Simulation summary

## MgSn2S3 (space group Immm)
PET-OMAD-S (machine-learned potential) results
ΔEf: -0.76 eV per atom

## amorphous Si81B19 oxynitride with 50% N
r2SCAN+rVV10 results
remark: a learned potential made the glass
density ρ: 2.482 g/cm3
elastic modulus: 124.848 GPa
average cation coordination: 3.774
average bond length d_avg: 1.651 Å
ΔEf: -1.841 eV per atom

## Co2GaGe (space group Fm-3m), at the lattice parameters of Co2AlGe
DFT (r2SCAN) results
Debye temperature from elastic wave velocities: 395.4 K

## ScPtCu (space group Cmcm)
DFT (r2SCAN) results
computed energy gap including spin-orbit interaction: 0.00 eV

## MgIn2GeN4 (space group I-42m)
DFT (r2SCAN) results
optical dielectric constant: 6.08
lattice contribution to the static dielectric constant: 4.63
refraction index: 2.47
linear birefringence: 0.030
reflectance in the transparent region below the gap: 0.179
electronic polarizability αe: 16.3 Å³ per formula unit

## Mn3Ga (space group Fm-3m)
DFT (r2SCAN) results
11 component of the elastic stiffness tensor in Voigt notation: 108 GPa
12 component of the elastic stiffness tensor in Voigt notation: 85.4 GPa
44 component of the elastic stiffness tensor in Voigt notation: 91.3 GPa

## β-Si3N4 (space group P63/m), at 6 GPa
DFT (PBEsol) results
lowest optical phonon frequency at Γ (imaginary shown as negative): 168.8 cm^-1
κl,avg (300 K): 139.1 W/m-K
lattice thermal conductivity perpendicular to the c axis at 300 K: 91.42 W/m-K
κL along the c axis at 300 K: 234.6 W/m-K
orientation-averaged phonon thermal conductivity at 300 K for isotopically pure material: 144.5 W/m-K
observed: Si3N4 (P63/m) at ambient pressure: thermal conductivity = 29 W/(m K) (ceramic, hot-pressed sintered body), thermal conductivity = 69 W/(m K) (in the basal plane, 300 K); Si3N4 (β, P63/m) at ambient pressure: thermal conductivity = 180 W/(m K) (single crystal, along c, single grain within a sintered ceramic, thermoreflectance microscopy)

## CdPb5Se6 (space group C2/m)
DFT (r2SCAN) results
average volume per atom: 28.4 Å³/atom

## stannite Cu2ZnGeSe4 (space group I-42m)
r2SCANh results
a-axis length: 5.573 Å
length of lattice vector c: 11.189 Å
observed: a = 5.622, c = 11.06 Å (stannite, 300 K)

## CrSn(PO4)2 (space group P21/m)
hybrid DFT (HSE06) results
computed VBM–CBM gap: 1.83 eV

## NbWMoSe6 (space group Cm), at 1 GPa
rev-vdW-DF2 results
D(E) averaged from about 0.2 eV below to about 0.2 eV above EF: 0.414 states/eV per atom

## BaAu5 (space group P6/mmm), (10-10) face, 8.0 Å thick
SevenNet-l3i5 (machine-learned potential) results
surface energy: 0.57 J/m²

## Ca3SnF2 (space group Cmcm), holes
r2SCAN + SOC results
remark: The undoped crystal's own electrons and holes change the coefficient by 10 μV/K or more up to 10¹⁸ per cm³ at 900 K, and the second set's often at heavier doping and lower temperature too. Those values hang on the gap, and on giving electrons and holes the same relaxation time. r2SCAN usually makes a gap too narrow. HSE06 gives these bands a gap of 1.39 eV
Seebeck coefficient S at T = 900 K and doping concentration 1e+18 cm⁻³: 540 μV/K
Seebeck coefficient S at T = 900 K and doping concentration 1e+19 cm⁻³: 552 μV/K
Seebeck coefficient S at T = 900 K and doping concentration 1e+20 cm⁻³: 358 μV/K
Seebeck coefficient S at T = 900 K and doping concentration 1e+21 cm⁻³: 180 μV/K

## CdAl2SnO6 (space group R3), neutral aluminum on the tin site (Al_Sn), 40-atom simulation cell
DFT (r2SCAN) results
avg. 1NN radial relaxation around the defect (+ outward, − inward): -0.100 Å
largest host-atom relaxation distance: 0.139 Å

## Nd6N3S4Br (space group Pnma)
DFT (r2SCAN) results
remark: 4f levels left out
energy above hull (E_hull): 0.0 meV/atom
density ρ: 5.85 g/cm3

## Ba7Zr(BO3)6 (space group R-3), hydrogen interstitial (H_i)
hybrid DFT (HSE06) results
(+/−) charge transition level above the VBM: 3.43 eV
(+/−) charge transition level below the CBM: 2.31 eV

## Na2N3Br (space group P4/mbm)
revTPSS results
electron effective mass m*: 0.55 mₑ

## ReRh2 (space group Cmcm), (010)-plane biaxial strain: -2%
DFT (r2SCAN) results
D(E) averaged from about 0.2 eV below to about 0.2 eV above EF: 0.579 states/eV per atom
elastic strain energy: 24.61 meV/atom
average in-plane stress (σxx + σyy)/2 (tensile > 0): -14.71 GPa

## Cr3SnN (space group Pm-3m)
hybrid DFT (HSE06) results
remark: doubtful: it includes the strain energy of another functional's geometry
ΔEf: 0.02 eV per atom

## Cu2ZnSiS3Se (space group Cm), silver incorporated on the copper sublattice (Ag_Cu), 1 of 8 replaced
DFT (r2SCAN) results
a-axis length: 7.549 Å
b lattice parameter: 7.468 Å
length of lattice vector c: 6.560 Å
mean distance between the dopant and its 4 nearest neighbours: 2.505 Å
relative change in mean atomic volume: 1.823 %

## Sc6Fe2Ir (space group Immm)
DFT (r2SCAN) results
PDOS(EF) of scandium 3d orbitals per eV per atom of Sc: 0.80
PDOS(EF) of iron 3d orbitals per eV per atom of Fe: 0.63
PDOS(EF) of iridium 5d orbitals per eV per atom of Ir: 0.13

## Pb3GeSi6 (space group R3m)
PET-OMat-S (machine-learned potential) results
lowest optical phonon frequency at Γ (imaginary shown as negative): 26.61 cm^-1

## CoV3(PO4)6 (space group P1)
r2SCAN+U results
average volume per atom: 12.6 Å³/atom

## Ta4GaP (space group P4/mcc)
DFT (r2SCAN) results
interband contribution to ε2 at 3 eV: 20
interband contribution to ε2 at 5 eV: 11